BaZr4(PO4)6 in R-3 by r2SCAN + SOC -> r²SCAN bandgap including SOC 5.24 eV
C7H4AgNO5 in P21/c by r2SCAN + SOC -> r²SCAN bandgap including SOC 2.09 eV
monoclinic CdCu$_{2}$GeSe$_{3}$S in Cm by r2SCAN + SOC -> r²SCAN bandgap including SOC 0.27 eV
triclinic C$_{20}$H$_{12}$FeN$_{8}$Pt in P$\bar{1}$ by r2SCAN + SOC -> r²SCAN bandgap including SOC 1.60 eV
rhombohedral V$_{2}$SrTl$_{2}$O$_{7}$ in R32 by r2SCAN + SOC -> r²SCAN bandgap including SOC 2.63 eV
hexagonal K$_{2}$SiF$_{6}$ by r2SCAN + SOC -> r²SCAN bandgap including SOC 8.61 eV [experiment: K2SiF6 (Fm-3m): optical gap = 9.6 eV (powder, 7.3 K, exciton peak in synchrotron VUV luminescence excitation spectrum)]
tetragonal PaCs$_{2}$OI$_{5}$ in I4mm by r2SCAN + SOC -> r²SCAN bandgap including SOC 1.91 eV
orthorhombic PtFr$_{2}$P$_{2}$ in Cmcm by r2SCAN + SOC -> r²SCAN bandgap including SOC 0.93 eV
monoclinic GeNb$_{2}$O$_{6}$ in Cc by r2SCAN + SOC -> r²SCAN bandgap including SOC 2.07 eV
monoclinic Sc$_{2}$BaSi$_{3}$O$_{10}$ in P2$_{1}$/m by r2SCAN + SOC -> r²SCAN bandgap including SOC 5.42 eV
LiIn2S3I in Cm by r2SCAN + SOC -> r²SCAN bandgap including SOC 1.65 eV
monoclinic C$_{9}$H$_{12}$O$_{5}$ in P2$_{1}$ by r2SCAN + SOC -> r²SCAN bandgap including SOC 5.01 eV
SrGe2Br6 in P21/c by r2SCAN + SOC -> r²SCAN bandgap including SOC 3.12 eV
orthorhombic Li$_{2}$SiSeS$_{2}$ in Cmc2$_{1}$ by r2SCAN + SOC -> r²SCAN bandgap including SOC 3.33 eV
siliceous ferrierite (SiO$_{2}$) in Immm by r2SCAN + SOC -> r²SCAN bandgap including SOC 6.44 eV [experiment: SiO2 (amorphous, fused silica): band gap = 9.0 eV (298 K)]
tetragonal Al$_{2}$CuAgS$_{4}$ in I$\bar{4}$2m by r2SCAN + SOC -> r²SCAN bandgap including SOC 1.80 eV
triclinic C$_{11}$H$_{14}$N$_{2}$OS in P$\bar{1}$ by r2SCAN + SOC -> r²SCAN bandgap including SOC 3.25 eV
orthorhombic CaGeF$_{4}$ in Amm2 by r2SCAN + SOC -> r²SCAN bandgap including SOC 4.32 eV
rhombohedral PbCs$_{4}$Cl$_{6}$ in R$\bar{3}$c by r2SCAN + SOC -> r²SCAN bandgap including SOC 3.90 eV [experiment: optical gap = 4.37 eV (optical absorption)]
trigonal PdNa$_{2}$F$_{6}$ in P321 by r2SCAN + SOC -> r²SCAN bandgap including SOC 2.76 eV
monoclinic ordered Sr$_{3}$Sb$_{1.5}$P$_{0.5}$ in P2$_{1}$/c by r2SCAN + SOC -> r²SCAN bandgap including SOC 1.22 eV